First-principles data

* CrCl₂ [Pnnm]: AM05 cell volume per atom 24.4 Å^3/atom; vs expt.: volume 22.88 Å³/atom (diffraction)